Q: What does DFT (r2SCAN) give for YbNi [Pnma]?
A: The formation energy is -0.26 eV/atom.
Measurements on YbNi (Pnma) find a formation enthalpy of -56 kJ/mol (direct reaction calorimetry).

Task: estimate the r2SCAN+rVV10 result for Zn3O2S [Cc].
Answer: formation energy -1.37 eV/atom

Task: estimate the PET-OMat-S (machine-learned potential) result for AgCu2Ir [P4/mmm, no. 123].
Answer: formation energy 0.15 eV/atom

Q: What does DFT (r2SCAN) give for As2LiSSc3Te [R3m, no. 160]?
A: The formation energy is -1.62 eV/atom.